Simulation summary

orthorhombic AuPd (Pmma, No. 51)
functional: DFT-r2SCAN
stiffness matrix element C11: 250 GPa
stiffness matrix element C12: 123 GPa
stiffness matrix element C13: 114 GPa
stiffness matrix element C22: 204 GPa
stiffness matrix element C23: 167 GPa
stiffness matrix element C33: 241 GPa

monoclinic IrNi4V (C2/m, No. 12)
functional: DFT-r2SCAN
stiffness matrix element C44: 96.8 GPa
stiffness matrix element C55: 89.5 GPa
stiffness matrix element C66: 114 GPa
stiffness matrix element C15: 45.8 GPa
stiffness matrix element C25: -34.0 GPa
stiffness matrix element C35: 0.9 GPa

monoclinic Pd2Sn4Sr3 (C2/m, No. 12)
functional: DFT-r2SCAN
stiffness matrix element C11: 95.9 GPa
stiffness matrix element C12: 47.0 GPa
stiffness matrix element C13: 24.9 GPa
stiffness matrix element C22: 101 GPa
stiffness matrix element C23: 36.9 GPa
stiffness matrix element C33: 78.9 GPa

monoclinic Al3C3Ti4V2 (C2/c, No. 15)
functional: DFT-r2SCAN
stiffness matrix element C11: 324 GPa
stiffness matrix element C12: 63.0 GPa
stiffness matrix element C13: 90.8 GPa
stiffness matrix element C22: 323 GPa
stiffness matrix element C23: 91.3 GPa
stiffness matrix element C33: 291 GPa

orthorhombic TaW (Imma, No. 74)
functional: DFT-r2SCAN
stiffness matrix element C44: 105 GPa
stiffness matrix element C55: 82.5 GPa
stiffness matrix element C66: 83.3 GPa

tetragonal Ca2Cu3P4Pd (P-4m2, No. 115)
functional: DFT-r2SCAN
stiffness matrix element C11: 143 GPa
stiffness matrix element C12: 75.3 GPa
stiffness matrix element C13: 87.2 GPa
stiffness matrix element C33: 160 GPa
stiffness matrix element C44: 51.2 GPa
stiffness matrix element C66: 30.3 GPa

monoclinic Ba2Mg2P3 (C2/m, No. 12)
functional: r2SCAN+rVV10
stiffness matrix element C46: -2.9 GPa

monoclinic Pt2Sr4Zn3 (C2/m, No. 12)
functional: DFT-r2SCAN
stiffness matrix element C46: -3.1 GPa

monoclinic Ba8Ca3 (C2/m, No. 12)
functional: DFT-r2SCAN
stiffness matrix element C11: 24.8 GPa
stiffness matrix element C12: 1.1 GPa
stiffness matrix element C13: 5.1 GPa
stiffness matrix element C22: 18.8 GPa
stiffness matrix element C23: 6.8 GPa
stiffness matrix element C33: 16.2 GPa

1T-PtSe2 (P-3m1, No. 164)
functional: r2SCAN+rVV10
stiffness matrix element C11: 181 GPa
stiffness matrix element C12: 57.4 GPa
stiffness matrix element C13: 30.4 GPa
stiffness matrix element C33: 23.1 GPa
stiffness matrix element C44: 26.2 GPa
stiffness matrix element C14: -16.9 GPa
expt.: PtSe2 (layered, P-3m1): C33 31.8 GPa (film, low-frequency Raman and coherent phonon spectroscopy)

rhombohedral Fe8NiY3 (R-3m, No. 166)
functional: DFT-r2SCAN
stiffness matrix element C11: 180 GPa
stiffness matrix element C12: 58.6 GPa
stiffness matrix element C13: 78.6 GPa
stiffness matrix element C33: 204 GPa
stiffness matrix element C44: 53.1 GPa
stiffness matrix element C14: 5.1 GPa

monoclinic C12H11ClN2O (P21, No. 4)
functional: r2SCAN+rVV10
stiffness matrix element C44: 5.0 GPa
stiffness matrix element C55: 7.7 GPa
stiffness matrix element C66: 7.0 GPa
stiffness matrix element C15: 5.6 GPa
stiffness matrix element C25: 2.2 GPa
stiffness matrix element C35: 1.0 GPa

LaNi2Rh3 (P6/mmm)
functional: DFT-r2SCAN
stiffness matrix element C11: 263 GPa
stiffness matrix element C12: 136 GPa
stiffness matrix element C13: 120 GPa
stiffness matrix element C33: 310 GPa
stiffness matrix element C44: 77.7 GPa

Sr6CaSn3N2 (Cmmm)
functional: DFT-r2SCAN
stiffness matrix element C11: 90.1 GPa
stiffness matrix element C12: 22.1 GPa
stiffness matrix element C13: 17.2 GPa
stiffness matrix element C22: 67.6 GPa
stiffness matrix element C23: 23.7 GPa
stiffness matrix element C33: 92.7 GPa

orthorhombic Al3Cu2PdSc2Zr (Amm2, No. 38)
functional: DFT-r2SCAN
stiffness matrix element C11: 160 GPa
stiffness matrix element C12: 99.2 GPa
stiffness matrix element C13: 98.9 GPa
stiffness matrix element C22: 171 GPa
stiffness matrix element C23: 76.6 GPa
stiffness matrix element C33: 174 GPa

orthorhombic CoTe2Y6 (Amm2, No. 38)
functional: r2SCAN+rVV10
stiffness matrix element C44: 30.5 GPa
stiffness matrix element C55: 50.2 GPa
stiffness matrix element C66: 50.8 GPa

orthorhombic AlCa3Ni3 (Cmcm, No. 63)
functional: DFT-r2SCAN
stiffness matrix element C44: 29.6 GPa
stiffness matrix element C55: 31.9 GPa
stiffness matrix element C66: 31.9 GPa

Rh2PdZn9 (P4/mmm)
functional: DFT-r2SCAN
stiffness matrix element C11: 171 GPa
stiffness matrix element C12: 135 GPa
stiffness matrix element C13: 124 GPa
stiffness matrix element C33: 178 GPa
stiffness matrix element C44: 74.7 GPa
stiffness matrix element C66: 82.1 GPa

monoclinic ClNd3O8Si2 (C2/c, No. 15)
functional: DFT-r2SCAN
stiffness matrix element C11: 162 GPa
stiffness matrix element C12: 78.7 GPa
stiffness matrix element C13: 94.8 GPa
stiffness matrix element C22: 199 GPa
stiffness matrix element C23: 84.1 GPa
stiffness matrix element C33: 209 GPa

Y2CuFeO6 (P21/c)
functional: r2SCAN+U
stiffness matrix element C46: 0.3 GPa

monoclinic La3MgY (C2/m, No. 12)
functional: DFT-r2SCAN
stiffness matrix element C11: 43.5 GPa
stiffness matrix element C12: 15.8 GPa
stiffness matrix element C13: 26.1 GPa
stiffness matrix element C22: 49.1 GPa
stiffness matrix element C23: 20.7 GPa
stiffness matrix element C33: 43.3 GPa

monoclinic Br2CeCl4K2 (C2/m, No. 12)
functional: r2SCAN+rVV10
stiffness matrix element C11: 21.7 GPa
stiffness matrix element C12: 10.5 GPa
stiffness matrix element C13: 11.8 GPa
stiffness matrix element C22: 23.8 GPa
stiffness matrix element C23: 7.5 GPa
stiffness matrix element C33: 18.1 GPa

tetragonal AsScTe (P4/nmm, No. 129)
functional: DFT-r2SCAN
stiffness matrix element C11: 144 GPa
stiffness matrix element C12: 60.2 GPa
stiffness matrix element C13: 46.7 GPa
stiffness matrix element C33: 75.2 GPa
stiffness matrix element C44: 33.2 GPa
stiffness matrix element C66: 64.7 GPa

hexagonal Cs6GaK3Sb4 (P63/mmc, No. 194)
functional: r2SCAN+rVV10
stiffness matrix element C11: 29.6 GPa
stiffness matrix element C12: 10.0 GPa
stiffness matrix element C13: 9.0 GPa
stiffness matrix element C33: 27.5 GPa
stiffness matrix element C44: 8.0 GPa

orthorhombic Cu3Sc2 (Fdd2, No. 43)
functional: DFT-r2SCAN
stiffness matrix element C11: 123 GPa
stiffness matrix element C12: 87.5 GPa
stiffness matrix element C13: 89.8 GPa
stiffness matrix element C22: 122 GPa
stiffness matrix element C23: 90.3 GPa
stiffness matrix element C33: 128 GPa

monoclinic FeSi2Y2 (C2/m, No. 12)
functional: DFT-r2SCAN
stiffness matrix element C46: 4.5 GPa

monoclinic ordered CuBSe0.5S1.5 (C2, No. 5)
functional: DFT-r2SCAN
stiffness matrix element C44: 82.8 GPa
stiffness matrix element C55: 54.9 GPa
stiffness matrix element C66: 85.0 GPa
stiffness matrix element C15: -23.2 GPa
stiffness matrix element C25: 1.7 GPa
stiffness matrix element C35: 16.2 GPa

trigonal BaCu3GaS4 (P3221, No. 154)
functional: DFT-r2SCAN
stiffness matrix element C11: 115 GPa
stiffness matrix element C12: 43.7 GPa
stiffness matrix element C13: 52.1 GPa
stiffness matrix element C33: 116 GPa
stiffness matrix element C44: 34.6 GPa
stiffness matrix element C14: -0.1 GPa

monoclinic Ru3Sc2Si4 (C2/c, No. 15)
functional: DFT-r2SCAN
stiffness matrix element C44: 113 GPa
stiffness matrix element C55: 90.9 GPa
stiffness matrix element C66: 87.3 GPa
stiffness matrix element C15: 14.0 GPa
stiffness matrix element C25: 2.7 GPa
stiffness matrix element C35: 13.2 GPa

Cs4RhO5 (I4)
functional: DFT-r2SCAN
stiffness matrix element C16: 5.4 GPa

tetragonal BiPd5Sb (P4/mmm, No. 123)
functional: DFT-r2SCAN
remark: elastically unstable
stiffness matrix element C11: 158 GPa
stiffness matrix element C12: 113 GPa
stiffness matrix element C13: 129 GPa
stiffness matrix element C33: 156 GPa
stiffness matrix element C44: 39.8 GPa
stiffness matrix element C66: -8.7 GPa

monoclinic Ag8Al2Zn (C2/m, No. 12)
functional: DFT-r2SCAN
stiffness matrix element C46: 2.0 GPa